Crystal  Space group  Case  Functional  Remark  Result  measured
Zr5S2  C2/c  -  r2SCAN  -  shear modulus G 46.5 GPa; E 124 GPa; Poisson's ratio 0.33; density 6.28 g/cm^3; modulus of hydrostatic compression 125 GPa; universal anisotropy factor AU 0.52  -
PtSc6Se5  C2/m  -  PBEsol  without LO-TO splitting  ω_max(Γ) 242 cm-1  -
C6H8N2O2S2  P2_1/c  -  r²SCAN+rVV10  -  first-neighbor distance r(C–H) 1.09 Å; first-neighbor distance r(C–N) 1.29 Å; C–C nearest-neighbor distance 1.36 Å; first-neighbor distance r(O–S) 1.44 Å; first-neighbor distance r(C–S) 1.72 Å  -
MnHfTe4  P2/m  -  r²SCAN+rVV10  -  C44 12.3 GPa; C55 8.0 GPa; C66 21.7 GPa; C15 -5.4 GPa; C25 3.6 GPa; C35 0.9 GPa  -
ordered TaTiGe0.5Si0.5  P4mm  -  r²SCAN-L  -  electronic DOS in a window of about ±0.2 eV centered on the Fermi energy 0.565 states/eV per atom  -
CaFe2(P2O7)2  P-1  -  HSE06  -  size of the largest magnetic moment inside any iron atomic sphere 4.08 Bohr magnetons  -
Ti2Br3Cl3  Pm  -  r²SCAN+U+rVV10  -  electron band mass 10.00 m_0  -
alpha-BiSeO3Cl  -  -  r2SCAN  without LO-TO splitting  ω_max(Γ) 805 cm-1  -
Li3RhH6  Pnma  (100) surface, ending in Li over LiH2  r2SCAN  -  outward displacement of the outermost Li atoms relative to the slab centre -0.49 Å  -
Bi3AgS5  C2/m  -  r²SCAN+rVV10  -  atomic volume 24.4 Å^3/atom  volume 24.56 Å³/atom (293 K, diffraction)
VLaBa2O6  Fm-3m  -  r2SCAN  -  first-order pressure coefficient of the electronic gap 16.8 meV/GPa; theoretical volume deformation potential of the band gap aV -2.32 eV; theoretical direct-gap volume deformation potential aV -2.37 eV; modulus of hydrostatic compression 138 GPa  -
okayamalite (Ca2SiB2O7)  -  nitrogen on the oxygen site, Wyckoff site 8f, x = 0.08, y = 0.18, z = 0.81, optimal growth conditions for forming this defect  r²SCAN with HSE06 band edges  -  formation energy for EF in the middle of the band gap 1.45 eV  -
Rb3TcF8  P63mc  -  HSE06  -  theoretical smallest direct gap 3.92 eV  -
La2GeS  I4_1/amd  -  r2SCAN  -  atomic volume 28.4 Å^3/atom  -
Sc4TiS8  R-3m  -  r²SCAN, quasi-harmonic to first order  -  mean linear thermal expansion coefficient at 300 K from r2SCAN 18.0 ×10⁻⁶ K⁻¹; linear thermal expansivity α averaged from 300 K to 1000 K using the r2SCAN meta-GGA 18.8 ×10⁻⁶ K⁻¹; average Grüneisen parameter at 300 K (r2SCAN) 1.77; constant-volume thermal pressure coefficient at 300 K from the r2SCAN functional 3.21 MPa/K  -
Li2NiSn3O8  R-3m  -  r²SCAN+U  -  electron occupation of the 2p subshell per oxygen atom 5.1; band center ε_2p − E_VBM of occupied O states -2.65 eV  -
ThWB4  Cmmm  -  r2SCAN  -  plasma frequency ωp 3.11 eV; Fermi velocity vF (rms) 3.61 ×10⁵ m/s; product of electrical resistivity ρ and carrier mean free path λ 20.1 ×10⁻¹⁶ Ω m²; smallest principal plasma frequency 2.31 eV; maximum plasma energy ħω_p 3.86 eV; ρλ along the most favorable axis 13.6 ×10⁻¹⁶ Ω m²  -
cubic boron nitride  -  vacant boron site  PBE0  -  trap level Et − Ev (+/0) 0.63 eV; acceptor ionization energy (0/−) 2.62 eV; trap level Et − Ev (−/2−) 3.23 eV  -
InZn2SbO6(11-20) slab  R3  O-terminated, with 2 O beneath, from the bulk band edges  HSE06  -  surface ionisation energy 8.42 eV  -
BiZr2Sc2As  I4mm  -  r2SCAN  -  magnitude of the Bi quadrupole coupling constant 83.2 MHz; frequency of the uppermost Bi NQR line 13.9 MHz; EFG tensor eigenvalue Vzz for As -2.91 ×10²¹ V/m²; electric field gradient asymmetry η at the arsenic nucleus 0.00; magnitude of the As quadrupole coupling constant 21.9 MHz; frequency of the uppermost As NQR line 10.9 MHz  -
ZnHfCa  P4/nmm  -  r2SCAN  -  compression modulus 53 GPa  -
TiAlN2(001) [rock salt (100)] covered by Pt3Te4(0001)  -  -  r²SCAN+rVV10  -  work per unit area to separate the interface into two free surfaces 1.46 J/m^2; shortest film–substrate distance 2.91 Å; Φ(Pt3Te4) − Φ(TiAlN2) 3.14 eV  -
AgBa2  Pnma  -  r²SCAN+rVV10  -  EFG tensor eigenvalue Vzz for Ag 6.44 ×10²¹ V/m²; electric field gradient asymmetry η at the silver nucleus 0.20  -
ZrAsO4  Cm  holes  HSE06 + spin-orbit coupling  -  Seebeck coefficient at 600 K and a carrier concentration of 1e+18 cm⁻³ 771 μV/K; Seebeck coefficient at 600 K and a carrier concentration of 1e+19 cm⁻³ 572 μV/K; Seebeck coefficient at 600 K and a carrier concentration of 1e+20 cm⁻³ 374 μV/K; Seebeck coefficient at 600 K and a carrier concentration of 1e+21 cm⁻³ 176 μV/K  -